Simulation summary

r2SCAN+rVV10 run on Mg-Cd-Sn-Bi compound MgCdSn₂Bi₄ (I4̄) finished: computed VBM–CBM gap = 0.00 eV
GGA-PBEsol run on Au-Ag-Cu-Sn compound AuAg₄CuSn₄ (Pm) finished: atomic volume = 20.7 Å³ per atom
r2SCAN+rVV10 run on Cd₂SSe (P4̄m2) finished: elastic tensor component C11 = 84.5 GPa, elastic tensor component C12 = 37.8 GPa, elastic tensor component C13 = 52.8 GPa, elastic tensor component C33 = 69.0 GPa, elastic tensor component C44 = 22.4 GPa, elastic tensor component C66 = 8.2 GPa
r²SCAN run on cobalt rhodium germanide CoRh₄Ge₂ (R3̄m) finished: intraband plasma frequency = 3.97 eV, √⟨v_F²⟩ = 5.26 ×10⁵ m/s, electrical resistivity times electron MFP = 17.4 ×10⁻¹⁶ Ω m², ω_p,min = 2.29 eV, Drude plasma energy (maximum over directions) = 4.58 eV, ρλ product along the best axis = 13.4 ×10⁻¹⁶ Ω m²
r2SCAN+rVV10 run on C₁₀H₁₀BiN₁₁ (Cmc2₁) finished: NN C–H separation = 1.08 angstrom, N–N nearest-neighbor distance = 1.15 angstrom, NN C–N separation = 1.34 angstrom, NN Bi–N separation = 2.31 angstrom
r²SCAN run on titanium carbide Ti₈C₅ (R3̄m) finished: bulk elastic modulus = 164 GPa
r2SCAN+U run on barium cobalt ruthenium oxide Ba₃Co₂RuO₉ (Cm), temp. 600 K finished: third-order force as a percentage of the second-order force for classical thermal displacements = 23, four-phonon scattering as a percentage of all scattering of heat-carrying phonons = 11, Wigner coherence term as a percentage of total κ_L = 23
HSE12s run on MnS2 (P-3m1), +3.6% biaxial strain in the (0001) plane finished: largest on-site spin moment = 3.875 Bohr magnetons [measured: unstrained MnS2 (pyrite, Pa-3): ordered moment 5 μB (for Mn)]
r2SCAN+rVV10 run on AsIn₃Se₃ (Cm), temp. 600 K finished: 50% thermal conductivity accumulation frequency = 35 1/cm, 90% thermal conductivity accumulation frequency = 75 1/cm
optB86b-vdW run on GeIKO₆ (P312), ε = +2.4% along [11̄00], all other strain components zero finished: computed VBM–CBM gap = 2.27 eV
r2SCAN+U run on KSnMoF6 (P3) finished: energy above hull (E_hull) = 30 meV per atom, volumetric mass density = 4.37 g/cm3, SOC-corrected formation energy = -2.726 eV per atom
r2SCAN+rVV10 run on lithium strontium rhenium nitride LiSr₂ReN₄ (P2₁/m) finished: hole effective mass in the lightest direction = 0.88 m₀, effective hole mass m_h* along the direction of largest mass = 8.03 m₀, depth of the highest opposite-spin valence state below the valence band maximum = 0.00 eV, energy separation between the highest and second-highest valence bands at the VBM k-point = 0.45 eV
r²SCAN run on CaMgAu2Ga (I-4m2) finished: electric field gradient V_zz at Ca = 2.36 ×10²¹ V/m², EFG asymmetry parameter η at the Ca site = 0.00, magnitude of the Ca quadrupole coupling constant = 2.33 MHz, position of the highest-frequency peak in the calcium NQR spectrum = 0.500 MHz, electric field gradient V_zz at Mg = -0.12 ×10²¹ V/m², EFG asymmetry parameter η at the Mg site = 0.00
r²SCAN run on O₂Te (Ima2) finished: Bader volume averaged over Te sites = 18.8 Å³, Bader volume averaged over O sites = 15.9 Å³
HSE06+D3(BJ) run on In5GaSe3S3 (P3m1) finished: bulk elastic modulus = 35 GPa
r²SCAN run on La2Ir4AsP3 (P-4m2) finished: product of resistivity and electron mean free path along the least favourable axis = 39.7 ×10⁻¹⁶ Ω m²
r2SCAN+U run on BaMn2FeSi2O9 (C2) finished: G = 46.6 GPa, modulus of elasticity = 123 GPa, negative ratio of transverse to axial strain = 0.32, volumetric mass density = 4.42 g/cm3, bulk modulus B = 104 GPa, A_U = 1.2
rev-vdW-DF2 run on AgO₇S₂Ta (Cmcm) finished: heat of formation = -1.66 eV per atom
r²SCAN run on CaNiCuSi (R3m) finished: heat of formation = -0.45 eV per atom
r²SCAN run on RhIr2Ga4 (I4/mmm) finished: intraband plasma frequency = 4.81 eV, √⟨v_F²⟩ = 5.95 ×10⁵ m/s, electrical resistivity times electron MFP = 13.6 ×10⁻¹⁶ Ω m², ω_p,min = 4.14 eV, Drude plasma energy (maximum over directions) = 5.11 eV, ρλ product along the best axis = 12.1 ×10⁻¹⁶ Ω m²
r2SCAN+rVV10 run on CsLiB2Cl8 (R-3) finished: energy above hull (E_hull) = 16 meV per atom, cohesive energy = 3.68 eV per atom, volumetric mass density = 2.66 g/cm3
phonons at Γ and the response to a field (r2SCAN+rVV10) run on Br₂Cl₂Nb (Immm) finished: relative permittivity ε_r (static, AMSET input) = 7.6, effective polar phonon energy = 26 meV
r2SCAN+rVV10 run on C₁₅H₁₀N₄ (P1̄) finished: bulk elastic modulus = 10 GPa
PBEsol+DMFT at 600 K with a fixed double counting, paramagnetic run on MnCoAl2 (P4/mmm) finished: DMFT gap in the paramagnetic phase = 0.0 eV, largest single-axis instantaneous local moment from dynamical mean-field theory = 2.86 Bohr magnetons, DMFT long-time local moment along one axis in the paramagnetic state, maximum over sites = 2.40 Bohr magnetons
HSE06 + spin-orbit coupling run on indium sulfide InS (Pnnm), positive charge carriers (holes) finished: S at carrier concentration 1e+18 cm⁻³ and T = 300 K = 491 μV/K, S at carrier concentration 1e+19 cm⁻³ and T = 300 K = 295 μV/K, S at carrier concentration 1e+20 cm⁻³ and T = 300 K = 123 μV/K, S at carrier concentration 1e+21 cm⁻³ and T = 300 K = 31 μV/K
r²SCAN run on rubidium tin indium chloride RbSnInCl₆ (P312) finished: C44 = 6.60 GPa, VRH Poisson's ratio = 0.411, longitudinal wave velocity of the polycrystalline aggregate = 2.453 km s⁻¹, isotropic aggregate V_S = 0.952 km s⁻¹, Debye temperature Θ_D from the average sound velocity = 99.24 K
r2SCAN+U run on delafossite CuRhO2 (R-3m), (11-23) surface finished: surface energy σ = 1.66 J/m2
r2SCAN+rVV10 with HSE06 band edges run on R-3 ZnPtF6(01-12) on P42/mnm SnO2(100) finished: hole barrier from ZnPtF₆ into SnO₂ = -0.309 eV, electron barrier from SnO₂ into ZnPtF₆ = 1.11 eV
anisotropic Eliashberg theory in PBEsol run on hafnium zirconium nitride Hf₄ZrN₅ (R3m) finished: anisotropic Eliashberg T_c = 12.6 K
r2SCAN + spin-orbit coupling run on C₁₁H₁₁N₃O (P1̄) finished: SOC-induced valence-band spin splitting = 0.00 meV, α (VB spin splitting) = 0.00 eV Å, conduction band spin-splitting energy = 0.00 meV, coefficient α of the linear-in-k spin splitting in the conduction band = 0.00 eV Å
r2SCAN with HSE06 band edges run on Ba₂NdO₆Sb (R3̄), missing O atom (remark: further charges may be stable; 4f levels left out) finished: ε(0/2+) − E_v = 2.88 eV, E_c − ε(0/2+) = 2.85 eV
HSE run on α-O₅V₂, H on the O site (1-fold site), H doping level: 5% (remark: doubtful) finished: computed widest gap in the density of states around E_F = 2.021 eV [measured: undoped O5V2 (Pmmn): optical gap 2.31 eV (powder, diffuse reflectance)]